DFT results

| compound | symmetry | system | method | remark | result | experiment |
|---|---|---|---|---|---|---|
| ordered Cd0.5Zn0.5SiAs2 | I-4, tetragonal | - | DFT-r2SCAN | - | electron Frohlich coupling 0.090; electron polaron binding 2.9 meV; electron polaron mass 0.099 m_e; hole Frohlich coupling 0.165; hole polaron binding 5.2 meV; mean longitudinal polar phonon 32 meV | - |
| Ca2YFe6As6 | I4/mmm, tetragonal | u: 6.6, j: 0.65, double counting: fixed, bands: pbesol, kelvin: 600 | PBEsol+DMFT at 600 K with U = 6.6 eV, J = 0.65 eV and a fixed double counting, paramagnetic | - | paramagnet's gap by DMFT 0.0 eV; mass enhancement by DMFT 1.97; electronic heat capacity coefficient γ by DMFT, per formula unit 101.8 mJ/(mol K²); paramagnet's largest lasting local moment along one axis by DMFT 0.91 μB; largest instantaneous local moment along one axis by DMFT 1.95 μB | - |
| MgFeCr4O8 | Cm, monoclinic | - | r2SCAN+U | - | electron mass (at 9° from c) 0.83 m_e; electron mass (along b) 0.89 m_e; electron mass (at 9° from the normal to the bc plane) 1.4 m_e | - |
| ordered Ta3W0.5Mo0.5 | I4/mmm, tetragonal | - | DFT-r2SCAN | - | shear modulus 55.4 GPa; Young's modulus 153 GPa; Poisson ratio 0.38; density 16.3 g/cm³; hydrostatic bulk modulus 221 GPa; universal anisotropy index 0.09 | - |
| BaPb2Se3 | Immm, orthorhombic | - | r2SCAN shifted to the HSE06 gap with spin–orbit coupling | - | computed onset above band gap 0.09 eV; onset of direct absorption at 10 per μm 1.76 eV; direct absorption at 589 nm 21 per μm; efficiency of an ideal solar cell 0.5 μm thick by direct absorption 30.4 % | - |
| β-Ga2O3 | - | Ce at the Ga position (Ce_Ga), 4i Wyckoff site with reduced coordinates (0.34, 0, 0.19) | r2SCAN with HSE06 band edges | further charges may be stable | unpaired electrons (charge +1) 0.00; unpaired electrons (charge 0) 1 | - |
| AgCuHgGeS4 | I-4, tetragonal | holes | HSE06 with spin–orbit coupling | - | Seebeck coefficient at 600 K (doping 1e+18 per cm³) 692 μV/K; Seebeck coefficient at 600 K (doping 1e+19 per cm³) 494 μV/K; Seebeck coefficient at 600 K (doping 1e+20 per cm³) 300 μV/K; Seebeck coefficient at 600 K (doping 1e+21 per cm³) 130 μV/K | - |
| melt-quenched amorphous SiO2 | - | N at the O position (N_O) | DFT-HSE06 | this method missed its lab check; a learned potential made the glass; HSE06 spreads holes too much in silica | standard deviation over sites of the vertical level above valence band (charge +1 to 0) 1.75 eV; standard deviation over sites of the vertical level above valence band (charge 0 to -1) 0.18 eV; standard deviation over sites of the vertical level above valence band (charge -1 to 0) 0.09 eV | - |
| PtAuGe3 | C2/m | - | DFT-r2SCAN | - | plasma frequency 4.53 eV; rms Fermi velocity 6.45 ×10⁵ m/s; resistivity times mean free path 16.4 ×10⁻¹⁶ Ω m²; lowest plasma frequency 3.47 eV; highest plasma frequency 5.55 eV; resistivity times mean free path along best axis 11.4 ×10⁻¹⁶ Ω m² | - |
| BaB2S4 | Cc, monoclinic | - | DFT-r2SCAN | signs depend on the cell's orientation | Pockels coefficient (r21) 2.36 pm/V; Pockels coefficient (r62) 2.31 pm/V; Pockels coefficient (r13) 1.71 pm/V; Pockels coefficient (r11) -1.66 pm/V; Pockels coefficient (r51) 1.58 pm/V; Pockels coefficient (r53) -1.56 pm/V | - |
| MnPdRhSe4 | Cm, monoclinic | - | DFT-r2SCAN | - | net magnetic moment 0.00 μB per atom | - |
| Hf4AgSi4 | C2/m, monoclinic | - | DFT-r2SCAN | - | resistivity times mean free path along worst axis 25.3 ×10⁻¹⁶ Ω m² | - |
| Sr2AuGa3Sn4 | P-4m2 | - | DFT-r2SCAN | - | field gradient Vzz (Sr) 1.18 ×10²¹ V/m²; field gradient's asymmetry (Sr) 0.78; quadrupole coupling size (Sr) 8.71 MHz; highest NQR line (Sr) 1.38 MHz | - |
| RaHfSe3 | P63/mmc, hexagonal | start: HSE06 | G₀W₀@HSE06 with spin-orbit coupling | - | margin of the class by G0W0 0.75 eV; inversion energy by G0W0 (negative if inverted) 0.75 eV | - |
| Li2O | Pnma | - | DFT-r2SCAN | - | lowest optical phonon at the zone centre (negative if imaginary) 158.8 cm⁻¹; mean electronic relative permittivity 2.867; long-wavelength refractive index (mean over directions) 1.693 | Li2O (Fm-3m): electronic permittivity 2.68 (infrared reflectivity), refractive index 1.644 (at 589.3 nm, 293 K) |
| BaTi0.5Ge0.5O3/La0.5Bi0.5Al0.5In0.5O3 on LSAT(001) | - | - | a dielectric-dependent hybrid with spin–orbit coupling | - | hole barrier from the first layer into the second -0.823 eV; computed first layer's gap 4.507 eV; computed second layer's gap 3.975 eV | - |
| Ru5GaGe4 | P4/mmm, tetragonal | - | DFT-r2SCAN | - | mean Bader charge (Ru) -0.43 e; mean Bader charge (Ga) 0.56 e; mean Bader charge (Ge) 0.40 e | - |
| La2RhBi4 | P-4m2, tetragonal | (001) facet, outermost layer 2 Bi, subsurface La and, on the other side, outermost layer La, subsurface Bi | r2SCAN+rVV10 | - | mean surface energy 0.82 J/m²; mean tensile surface stress averaged over directions 0.0 N/m | - |
| InGaZnO4 | P2/m | N on O's site next to Zn on Ga's site, an ordered alloy | DFT-HSE06 | the host may rearrange around N_O–Zn_Ga(+4); N_O–Zn_Ga(+4) may not be converged; N_O(+4) may not be converged | binding energy (positive if they attract) (N_O(+4) + Zn_Ga(0) → N_O–Zn_Ga(+4)) 1.70 eV | - |
| ordered Cs0.5K0.5CdCl3 | Cmcm, orthorhombic | - | r2SCAN+rVV10 | - | energy above hull 68 meV/atom; cohesive energy 3.00 eV/atom; density 3.78 g/cm³ | - |
| VSe | P63/mmc, hexagonal | uniaxial strain ε = +0.8% along [1-100] | TM | not the ground state | density of states within about 0.2 eV of the Fermi level 0.463 states/eV per atom; mean Fermi velocity 2.955 10⁵ m/s; spin polarisation near the Fermi level 17.90 %; largest spin moment on one atom 2.426 μB | - |
| Sc6CO2N3 | C2/m | - | DFT-r2SCAN | - | elastic constant (C11) 404 GPa; elastic constant (C12) 96.5 GPa; elastic constant (C13) 91.0 GPa; elastic constant (C22) 407 GPa; elastic constant (C23) 92.4 GPa; elastic constant (C33) 410 GPa | - |
| AcPdI | R-3m, rhombohedral | - | r2SCAN+rVV10 | - | energy above hull 22 meV/atom; cohesive energy 4.51 eV/atom; density 7.29 g/cm³; formation energy with spin-orbit coupling -1.253 eV/atom | - |
| ilmenite-type MgSnO3 | - | Al at the Sn position (Al_Sn), defect formation energy minimized over growth conditions | r2SCAN with HSE06 band edges | further charges may be stable | formation energy with Fermi level in mid gap 1.35 eV | - |
| K2BaTa2O7 | I4/mmm, tetragonal | - | DFT (LDA) | - | computed smallest direct gap 2.307 eV | - |
| Mg2RhPt | Fm-3m, cubic | - | DFT-r2SCAN | - | nearest neighbours (Mg–Pt) 2.69 Å; nearest neighbours (Mg–Rh) 2.69 Å | - |
| CrVO4-III | - | - | DFT-HSE06 | - | computed band gap 3.77 eV | optical gap 2.62 eV (from a Tauc plot for direct transitions, at room temperature, by optical absorption, on a pressed polycrystalline pellet) |
| ordered In0.4Al0.6As0.6Sb0.4 | Imm2, orthorhombic | - | DFT-PBEsol | - | volume 27.3 Å³ per atom | - |
| FeGeS | P21/c, monoclinic | - | DFT-r2SCAN | - | electron Frohlich coupling 0.400; electron polaron binding 16 meV; electron polaron mass 1.6 m_e; hole Frohlich coupling 0.582; hole polaron binding 24 meV; hole polaron mass 3.1 m_e | - |
| Ba2MnAlTe5 | Cmc21, orthorhombic | - | r2SCAN+rVV10 | - | band centre from the Fermi level (filled shells, Te 5s) -10.45 eV; electrons per atom (filled shells, Te 5p) 4.9; band centre from the Fermi level (filled shells, Te 5p) -1.92 eV | - |
| GaSiPS | P3m1, trigonal | - | r2SCAN+rVV10 | - | energy above hull 86 meV/atom; cohesive energy 4.07 eV/atom; density 3.14 g/cm³ | - |
| CsMgAgS2 | Cmme | neutral S-on-Ag antisite, 30-atom cell, from the pure elements | DFT-r2SCAN | - | formation energy 1.39 eV | - |